Calculated properties

* Cs2CeYSe4 (space group P-3m1, no. 164): r2SCAN+rVV10 ΔEf -2.03 eV atom⁻¹
* Ag2BiCl6 (space group P42/mnm): r2SCAN+rVV10 ΔEf -0.87 eV atom⁻¹
* LaAl3 (lanthanum trialuminide) (space group R-3m, no. 166): HSE06 (remark: doubtful: it includes the strain energy of another functional's geometry) ΔEf -0.45 eV atom⁻¹ [lab value: LaAl3 (P63/mmc): formation enthalpy = -176 kJ/mol, or -0.456 eV/atom (powder, direct calorimetry)]
* Ca2AlNbO6 (space group I4/m): optPBE-vdW ΔEf -3.28 eV atom⁻¹
* CuAuZn (space group I4mm, no. 107): r2SCAN ΔEf -0.14 eV atom⁻¹
* VNi9Zn2 (space group P4/mmm): r2SCAN ΔEf -0.17 eV atom⁻¹
* NbVS3 (space group P-1, no. 2): r2SCAN+rVV10 ΔEf -1.37 eV atom⁻¹
* ZnGa2O4 (zinc gallate) (space group Cmcm, no. 63): r2SCAN ΔEf -1.85 eV atom⁻¹
* LuSeBr (space group Pmmn, no. 59): r2SCAN+rVV10 ΔEf -2.08 eV atom⁻¹
* AlAsO4 (aluminum arsenate) (space group P2_1/c, no. 14): r2SCAN ΔEf -2.15 eV atom⁻¹ [lab value: AlAsO4 (P3121): formation enthalpy = -1431.1 kJ/mol (298.15 K)]
* VW2B4 (space group Immm): r2SCAN ΔEf -0.53 eV atom⁻¹
* Sn4S4Se3Te (space group P3m1): r2SCAN+rVV10 (remark: doubtful: it includes the strain energy of another functional's geometry) ΔEf -0.45 eV atom⁻¹
* KCdAsO4 (space group R-3, no. 148): r2SCAN ΔEf -1.63 eV atom⁻¹
* YNi2Ir3 (space group P6/mmm): r2SCAN ΔEf -0.44 eV atom⁻¹
* Mg4SbPN6 (space group Cm, no. 8): PET-OMAD-S (machine-learned potential) ΔEf -0.73 eV atom⁻¹
* Na2GaPuBr6 (space group R3, no. 146): r2SCAN+U ΔEf -1.61 eV atom⁻¹
* La2Mg3Ni2Al (space group Cm, no. 8): r2SCAN ΔEf -0.31 eV atom⁻¹
* ordered Mg0.25Zn0.75O (space group I4/mmm, no. 139): r2SCAN ΔEf -1.90 eV atom⁻¹
* NaLiTcF6 (space group P-31c, no. 163): r2SCAN ΔEf -2.81 eV atom⁻¹
* BeCdSSe (space group Pmc2_1, no. 26): r2SCAN+D3(BJ)+SOC ΔEf -0.91 eV atom⁻¹
* CuAlSe2 (copper aluminum diselenide) (space group P4_2/m, no. 84): r2SCAN+D3(BJ)-ATM ΔEf -0.60 eV atom⁻¹
* SrCu2Zn2 (space group C2/c, no. 15): r2SCAN ΔEf -0.14 eV atom⁻¹
* HfPd2Si (space group P6_3/mmc, no. 194): PBEsol ΔEf -0.79 eV atom⁻¹
* ordered Zn0.25Cd0.75S (space group I-42m, no. 121): MS1 ΔEf -0.67 eV atom⁻¹